First-principles data

compound  symmetry  method  cell volume per atom [Å3/atom]  measured
rhombohedral lanthanum tungsten nitride  R3m, rhombohedral  r2SCAN  13  -
cubic vanadium cobalt silicide VCoSi  F-43m, cubic  PBEsol  13  VCoSi (Pnma): volume 12.23 Å³/atom (293 K, diffraction)
tetragonal mercury zinc telluride HgZn2Te3  I-4m2, tetragonal  PET-OMat-S (machine-learned potential)  32  -
rhombohedral Cd5 S1 Se4  R-3m, rhombohedral  PET-OMat-S (machine-learned potential)  23  -